First-principles data

Formula; Symmetry; Case; Method; Remark; Result; measured
ScZrRhAu; #99; -; r²SCAN; -; volume per atom 18.3 A^3/atom; -
SrBiCuOSe2; #11; -; r²SCAN; -; "pressure coefficient of the band gap dE_g/dP 33.2 meV/GPa; calculated slope of E_g versus the natural logarithm of volume -1.68 eV; calculated direct-gap volume deformation potential a_V -1.69 eV; bulk modulus 50.5 GPa"; -
Pt6Ge5; #11; -; r²SCAN; -; "average Bader volume per Pt atom 19.3 Å3; average Bader volume per Ge atom 13.3 Å3"; -
BiSc2NpO8; #65; -; r²SCAN; -; "d_NN(Np–O) 2.04 Å; d_NN(Sc–O) 2.09 Å; d_NN(Bi–O) 2.16 Å"; -
AsSe2; #5; -; r²SCAN + SOC; -; "electrical conductivity per relaxation time σ/τ of the undoped material in its most conductive direction at 600 K 7e-05 ×10¹⁸ per Ω m s; electrical conductivity per relaxation time σ/τ of the undoped material in its most conductive direction at 900 K 0.0078 ×10¹⁸ per Ω m s; electrical conductivity divided by relaxation time (undoped, second-best conducting axis, 600 K) 6.2e-05 ×10¹⁸ per Ω m s; electrical conductivity divided by relaxation time (undoped, second-best conducting axis, 900 K) 0.0066 ×10¹⁸ per Ω m s; undoped σ/τ along the least conducting axis at 600 K 2.2e-05 ×10¹⁸ per Ω m s; undoped σ/τ along the least conducting axis at 900 K 0.0022 ×10¹⁸ per Ω m s"; -
glassy Ni61Au22B17 (at.%); -; -; r²SCAN; "a learned potential made the glass; the alloy has partly unmixed; this method failed its lab check"; "κ_e + κ_L at 100 K 3.17 W/m·K; κ_e + κ_L at 150 K 4.60 W/m·K; κ_e + κ_L at 200 K 6.01 W/m·K; κ_e + κ_L at 250 K 7.41 W/m·K; κ_e + κ_L at 400 K 11.6 W/m·K; κ_e + κ_L at 500 K 14.4 W/m·K"; -
CsRbTl2I4; #10; neutral Cs on the Rb site (Cs_{Rb}), 32-atom cell; HSE06; -; "calculated max. energy gap near E_F 3.766 eV; calculated energy of the lowest unoccupied state relative to the highest occupied state 3.766 eV"; -
Hf4Ni2Ga5; P2/m; -; r²SCAN; -; "5d orbital population per Hf atom (occupied states) 3.1; normalized first moment of the occupied Hf 5d projected density of states about E_F -2.58 eV; 3d orbital population per Ni atom (occupied states) 8.8; normalized first moment of the occupied Ni 3d projected density of states about E_F -2.65 eV; 4s orbital population per Ga atom (occupied states) 1.1; normalized first moment of the occupied Ga 4s projected density of states about E_F -6.82 eV"; -
Ba4NiGa3; #25; -; r²SCAN; -; formation energy per atom -0.33 eV per atom; -
jokokuite (MnSO4·5H2O); -; -; r²SCAN+U+rVV10; -; "principal EFG component V_zz at the S site 0.67 ×10²¹ V/m²; asymmetry parameter of the electric field gradient at S 0.91; absolute value of the nuclear quadrupole coupling constant of sulfur 1.12 MHz; S NQR frequency ν_NQR (highest line) 0.633 MHz"; -
Sr3CaNi2W2O12; #1; -; r²SCAN+U and HSE06; -; "high-frequency dielectric constant 4.36; ε_0 − ε_∞ 14.9; index of refraction (n) 2.09; optical anisotropy Δn 0.008; reflectivity below the band gap 0.124; α_e 30.6 Å³ per formula unit"; -
CoVBr6; C2/m; -; r²SCAN+U+rVV10 shifted to the HSE06 gap; -; "589 nm refractive index for polarization 3° off the c-axis 0.84; n(589 nm) nearly ⊥ bc 2.06; n (E ∥ b, λ = 589 nm) 2.68"; -
GdRh3C; #221; Mössbauer signal from 155Gd nuclei; r²SCAN; -; "Gd Mössbauer isomer shift with respect to a source in SmPd3 0.11 mm/s; quadrupole coupling eQV_zz at the Gd site 0.00 mm/s"; -
Ge40As13Te16S31 glass (at.%); -; -; r²SCAN+rVV10; a learned potential made the glass; "harmonic specific heat at 100 K 0.227 J g⁻¹ K⁻¹; harmonic specific heat at 150 K 0.280 J g⁻¹ K⁻¹; harmonic specific heat at 200 K 0.309 J g⁻¹ K⁻¹; harmonic specific heat at 250 K 0.325 J g⁻¹ K⁻¹; harmonic specific heat at 300 K 0.335 J g⁻¹ K⁻¹; harmonic specific heat at 400 K 0.346 J g⁻¹ K⁻¹"; -
MgSiN2(010) [Pna2_1]/PdF4(100) [Fdd2] heterojunction; -; -; r²SCAN+rVV10 with HSE06 band edges; -; "barrier height for holes going from MgSiN2 to PdF4 0.75 eV; barrier height for electrons going from PdF4 to MgSiN2 3.38 eV"; -
LiSn2N3; #36; -; r²SCAN; -; volume per atom 14.1 A^3/atom; -
TiB2(10-11) [P6/mmm] on Si3Ge(210) [P-4m2] [diamond structure (310)]; -; -; r²SCAN+rVV10; this method failed a lab check: work of separation; work per unit area to separate the interface into two free surfaces 2.37 J/m²; -
Rb3IrH6; Fm-3m; -; r²SCAN; -; "Pugh ratio (K/G) 1.68; compressional wave velocity 3.21 km s⁻¹; transverse sound velocity 1.85 km s⁻¹; average sound velocity 2.06 km s⁻¹; Θ_D 241 K; lower limit of lattice thermal conductivity 0.60 W/m·K"; -
LaNbGe; #139; -; r²SCAN; -; (ρλ)_max (worst transport axis) 64.1 ×10⁻¹⁶ Ω m²; -
Y2BeO4; #62; -; HSE06; -; volume per atom 13.0 A^3/atom; volume = 12.98 Å³/atom (diffraction)
La2TaIr3Si4; #115; -; r²SCAN; -; "principal EFG component V_zz at the La site 3.40 ×10²¹ V/m²; asymmetry parameter of the electric field gradient at La 0.33; absolute value of the nuclear quadrupole coupling constant of lanthanum 17.0 MHz; La NQR frequency ν_NQR (highest line) 3.59 MHz; asymmetry parameter of the electric field gradient at Ta 0.00"; -
Ba4Bi2O; #107; -; PBEsol; -; "frequency of the lowest Γ-point optical mode (negative values denote imaginary frequencies) 42.70 cm^-1; orientation-averaged phonon thermal conductivity at 300 K 1.128 W/m·K; basal-plane (⊥ c) lattice thermal conductivity at T = 300 K 1.369 W/m·K; c-axis component of the lattice thermal conductivity tensor at 300 K 0.647 W/m·K; isotopically pure lattice thermal conductivity κ_pure at 300 K, averaged over x, y and z 1.130 W/m·K"; -
Zr3Ti3Sn2Si; P-62m; Sb substituting for Sn, 25% Sb; PBEsol; -; N(E) within ~0.4 eV of E_F 0.582 states/eV per atom; -
YMg2; Fd-3m; -; r²SCAN; -; "interband part of Im ε(ω) at a photon energy of 3 eV 11; interband part of Im ε(ω) at a photon energy of 5 eV 6.0"; -
KErS2(0001) [R-3m] on Ag3AsS4(010) [Pmn2_1]; -; -; r²SCAN+rVV10; -; "work per unit area to separate the interface into two free surfaces 0.385 J/m²; minimum atom–atom distance between film and substrate 3.30 Å; interfacial dipole energy -3.24 eV"; -
Zr4CrAlN2; #187; -; MACE-MPA-0 (machine-learned potential); -; "second-order elastic constant C44 46.68 GPa; ν_VRH 0.245; polycrystalline longitudinal sound velocity 5.343 km s⁻¹; S-wave velocity of the polycrystalline material 3.107 km s⁻¹; Debye temperature derived from elastic moduli 405.0 K"; -
AuBiOSe; #67; -; HSE06; -; calculated band gap 0.39 eV; -
SnGe2SiO8; #81; -; MACE-MPA-0 (machine-learned potential); -; volume per atom 17.9 A^3/atom; -
CdZn4Te4S; #44; p-type carriers; r²SCAN + SOC; -; "thermopower at 300 K for a doping level of 1e+18 cm⁻³ 408 μV/K; thermopower at 300 K for a doping level of 1e+19 cm⁻³ 225 μV/K; thermopower at 300 K for a doping level of 1e+20 cm⁻³ 94 μV/K; thermopower at 300 K for a doping level of 1e+21 cm⁻³ 27 μV/K"; -
AlN–AlxGa1−xN (x = 0.625) heterointerface, pseudomorphic on AlN(10−10); -; -; HSE06 + SOC; this method failed a lab check: barrier for holes; barrier height for holes going from AlN to Al0.625Ga0.375N -0.377 eV; -
CeB4; P4/mbm; -; PBE; -; net magnetization 0.00 Bohr magnetons per atom; -
La3Fe2Ga9; Immm; -; r²SCAN; -; "avg. Bader charge (La) 1.36 e; avg. Bader charge (Fe) -0.06 e; avg. Bader charge (Ga) -0.44 e"; -